Calculated properties

Task: estimate the hybrid DFT (HSE06) result for MnAsO4 [Cc].
Answer: calculated band gap 2.84 eV

Task: estimate the DFT (r2SCAN) result for Hf2Ni2Sn [P42/mnm].
Answer: calculated band gap 0.00 eV

Task: estimate the G0W0 with spin-orbit coupling result for LuYO3 [R-3].
Answer: calculated band gap 6.38 eV

Q: What does hybrid DFT (HSE06) give for KInSiS4 [Cmcm]?
A: The calculated band gap is 2.74 eV.

Task: estimate the r2SCAN+rVV10 result for CoNi2Be3 [P-3m1].
Answer: calculated band gap 0.00 eV

Task: estimate the hybrid DFT (HSE06) result for TlTeF5 [Pnma].
Answer: calculated band gap 5.78 eV

Task: estimate the hybrid DFT (HSE06) result for ScAl2N3 [P3m1] (at 16 GPa).
Answer: calculated band gap 4.18 eV

Q: What does DD-RSH-CAM give for Cd2GeO4 [I4/mmm]?
A: The calculated band gap is 3.03 eV.
In experiments on Cd2GeO4 (Pnma), the band gap is 3.15 eV (powder, photoelectrolysis spectra).

Q: What does hybrid DFT (HSE06) give for CsGdCdTe3 [Cmcm]?
A: The calculated band gap is 2.24 eV.

Task: estimate the hybrid DFT (HSE06) result for GdAgGe28Te6Se24 [Pm].
Answer: calculated band gap 1.04 eV

Q: What does hybrid DFT (HSE06) give for CsSc2Br6 [C2/m]?
A: The calculated band gap is 1.58 eV.

Task: estimate the hybrid DFT (HSE06) result for MgGeSe3 [Pm].
Answer: calculated band gap 1.55 eV

Task: estimate the r2SCAN+rVV10 result for CsPr3CTe3 [P6_3/m] (remark: 4f levels left out).
Answer: calculated band gap 0.11 eV

Task: estimate the DFT (r2SCAN) result for Mo2AlCo5 [Amm2] (remark: doubtful).
Answer: calculated band gap 0.00 eV

Task: estimate the DFT (r2SCAN) result for NbRu3 [P6_3/mmc].
Answer: calculated band gap 0.00 eV
In experiments on NbRu3 (phase not stated), the band gap is 0 eV (a metal, no gap).

Task: estimate the optB86b-vdW result for anatase TiO2.
Answer: calculated band gap 2.06 eV
When TiO2 (I41/amd) is measured, the band gap is 3.2 eV (anatase).

Task: estimate the hybrid DFT (HSE06) result for Na2Mg2BiAs [P4mm].
Answer: calculated band gap 0.88 eV

Task: estimate the r2SCAN+rVV10 result for AlHSe [Pnnm].
Answer: calculated band gap 3.53 eV

Q: What does hybrid DFT (HSE06) give for InB3N4 [Cm] (+1% biaxial strain in the (001) plane)?
A: The calculated band gap is 2.03 eV.

Q: What does hybrid DFT (HSE06) give for LaO2 [C2/m]?
A: The calculated band gap is 0.99 eV.

Task: estimate the hybrid DFT (HSE06) result for Rb3Ag2CeBr9 [C2/m].
Answer: calculated band gap 0.00 eV

Task: estimate the DFT (r2SCAN) result for ScNb4C4 [I4/m].
Answer: calculated band gap 0.00 eV

Task: estimate the DFT (r2SCAN) result for a TiMnO4(100) slab [I-4m2] (7.4 Å film).
Answer: calculated band gap 0.90 eV

Q: What does hybrid DFT (HSE06) give for Fe3O2F4 [C2/m]?
A: The calculated band gap is 1.37 eV.

Task: estimate the hybrid DFT (HSE06) result for Cr2SnTeO8 [Cmmm].
Answer: calculated band gap 2.75 eV

Task: estimate the rMGGAC result for CsCl-type SrTe [Pm-3m].
Answer: calculated band gap 1.22 eV
When SrTe (Fm-3m) is measured, the smallest direct gap is 3.6 eV (optical spectroscopy).

Task: estimate the GW (G0W0@HSE06) result for VO2 [C2/m].
Answer: calculated band gap 2.14 eV
When VO2 (P21/c) is measured, the band gap is 0.7 eV (300 K).

Q: What does hybrid DFT (HSE06) give for Fe2InCl8 [Cm]?
A: The calculated band gap is 1.18 eV.

Task: estimate the r2SCAN+rVV10 result for RbNaPu2Cl8 [P2/m].
Answer: calculated band gap 1.09 eV

Q: What does hybrid DFT (HSE06) give for YSc2In3Se6 [C2/m]?
A: The calculated band gap is 0.73 eV.

Task: estimate the hybrid DFT (HSE06) result for Al6As5Sb [P-4m2].
Answer: calculated band gap 1.73 eV

Q: What does hybrid DFT (HSE06) give for ordered Mg0.25Zn0.75 [P6_3/mmc]?
A: The calculated band gap is 0.00 eV.